DFT results

Crystal	Space group	Case	Theory	Volume [Å³/atom]	experiment
GaNi6Ta	P-6m2	-	r²SCAN	11.5	-
NaLaIn2I6	R3	-	PBEsol	43.1	-
CuLiS	P6_3/mmc	-	WC	14.4	-
Sn2PbSiO8	C2/m	-	r²SCAN	11.3	-
4H-ZnS	P63mc	started as P63mc	optPBE-vdW	20.4	volume 19.81 Å³/atom (4-layer polytype, diffraction)
magnesite (magnesium carbonate)	R-3c	-	r2SCAN+U	9.3	volume 9.30 Å³/atom (diffraction)
GaAlIn2N3As	P3m1	superlattice with a 1 + 1 repeat	r²SCAN	15.8	-
Al2Zn3CdAg2S8	P1	-	r²SCAN	21.1	-
ZrHfS2Se2	Pm	-	rVV10	24.4	-
Sc2YLi3S3Te3	P31m	-	HSE06	24.7	-
CeAuGe	P63mc	-	r²SCAN	23.2	volume 22.79 Å³/atom (diffraction)
Al3Ga5TeSe7	P3m1	-	HSE06+D3	25.9	-